| formula | space group | system | method | V/N [Å^3/atom] | experiment |
|---|---|---|---|---|---|
| ScHfAu | C2/m | - | r²SCAN | 20.6 | - |
| InAuI2 | C2/m | - | r²SCAN | 40.3 | - |
| CrMnRuSn | F-43m | - | r²SCAN | 15.4 | - |
| K3Y2UTe6 | C2/m | - | r²SCAN+rVV10 | 35.7 | - |
| BaMnAlIn2 | P4/mmm | - | PBEsol | 24.2 | - |
| β-FeMoO4 | C2/m | - | r²SCAN+U | 13.8 | - |
| Ti4AlGeN2 | P-6m2 | - | PET-OMat-S (machine-learned potential) | 13.1 | - |
| Pd4AuCuSn2 | Pmmm | - | r²SCAN+SOC | 16.1 | - |
| CdZn2Se3 | P3m1 | at 3 GPa | HISS | 23.5 | - |
| SrRuO3 | I4/mcm | +1% uniaxial strain along [001] | HSE06 | 12.0 | unstrained SrRuO3 (Pnma): volume 12.08 Å³/atom (diffraction) |
| Mg3SSe2 | P3m1 | - | PET-OMAD-S (machine-learned potential) | 24.9 | - |
| ordered Mg0.5Cd0.25Zn0.25S | I-42m | - | r²SCAN+rVV10 | 22.2 | - |
| Ba4YU3O12 | C2/m | - | r²SCAN+U | 17.1 | - |
| Ta3Ru | P4/mmm | - | OFR2 | 16.6 | - |
| RhSnS4 | C2/m | - | r²SCAN+rVV10 | 20.0 | - |
| TaIr2Co | Ama2 | - | MACE-MPA-0 (machine-learned potential) | 14.2 | - |